Simulation summary

zirconium silicate (Imm2, orthorhombic), lattice parameters set to GeSiO$_{4}$ values by HSE06@PBE -> calculated energy band gap 6.02 eV [experiment: unstrained ZrSiO4 (I41/amd): band gap 7.1 eV (estimate from synchrotron-excited luminescence spectra)]
cubic BAs (F-43m) by PET-OMat-S+D3(BJ) (machine-learned potential) -> volume 13.6 Å3/atom [experiment: volume 13.63 Å³/atom (diffraction)]
B3 magnesium oxide(110) surface, 8.0 Å thick by DFT (LDA) -> surface ionisation energy 5.75 eV [experiment: MgO (Fm-3m): surface ionisation energy 6.7 eV (MIES)]
RbLi4F5 (I41/amd) by r2SCAN0 -> energy above the convex hull of competing phases 49 meV/atom
cesium silver bismuth bromide double perovskite, element: Ag, temperature: 600, vacancies: 0 by PET-MAD corrected by r2SCAN+rVV10, by classical dynamics (remark: an upper limit) -> base-10 logarithm of the tracer self-diffusion coefficient of silver at 600 K with no defects introduced (value or upper bound) -8.04 log₁₀ of cm²/s, log σ$_{ion}$ (or upper bound) for Ag in the ideal lattice from DFT-corrected MLIP MD at T = 600 K -4.08 S/cm
B3 zinc oxide, uniaxial strain ε = -3% along [111] by DFT (PBEsol) -> isotropic shear modulus μ (Hill approximation) 37.63 GPa, isotropic Young's modulus in the Voigt–Reuss–Hill (VRH) scheme 104.3 GPa, strain energy 5.891 meV/atom, σ$_{uniaxial}$ (tensile > 0) -4.654 GPa, Poisson's ratio (Voigt–Reuss–Hill average) 0.386 [experiment: unstrained ZnO (P63mc): Young's modulus 123 GPa (298 K, isotropic average from single-crystal elastic constants), Poisson's ratio 0.36 (polycrystal, 298 K); unstrained ZnO (zincite, P63mc): shear modulus 44.2 GPa (polycrystal, 298 K, 99% dense, ultrasonic interferometry)]
CeNbO4 (C2/c) by DFT (r2SCAN) -> volumetric mass density 6.03 g cm⁻³, energy above the convex hull of competing phases -74 meV/atom, cohesive energy per atom 7.01 eV atom⁻¹
thorium silver arsenide ThAg$_{2}$As$_{2}$ (R-3m, rhombohedral) by hybrid DFT (HSE06) (remark: without LO-TO splitting) -> highest optical phonon frequency at Γ 180 1/cm
half-Heusler TaFeSb by GW (G₀W₀@PBE) -> calculated lowest direct bandgap 1.061 eV
ordered Mg$_{0.5}$Zn$_{0.5}$Se (P-4m2, tetragonal) by HSE06@PBE -> calculated lowest direct bandgap 2.824 eV
200 nm grain size Al–0.3% Y with Σ5(310) CSL boundaries by PBE with saddles -> host-metal activation energy in the covered boundary 1.13 eV, ΔE$_{seg}$ -1.39 eV, log₁₀(τ/h) 3.59
half-Heusler TiCoAs (F-43m) by hybrid DFT (HSE06) -> calculated minimum direct band gap 2.70 eV
cubic dititanium carbide by DFT (r2SCAN) -> volume 13.3 Å3/atom
Si$_{3}$P$_{2}$H$_{6}$ (I2$_{1}$3, cubic) by DFT (r2SCAN) -> volume 22.2 Å3/atom
LaMnI (P-3m1), double counting: following, kelvin: 600 by PBEsol+DMFT at 600 K -> magnetic-ion PDOS normalized to the total DOS at the poorer DMFT gap edge (0 when the gap is absent or determined by a wide band) 0.0 %
ordered In$_{1.5}$Al$_{0.5}$Se$_{2.5}$S$_{0.5}$ (Pm, monoclinic) by DFT (r2SCAN) -> net magnetic moment μ 0.00 μ_B/atom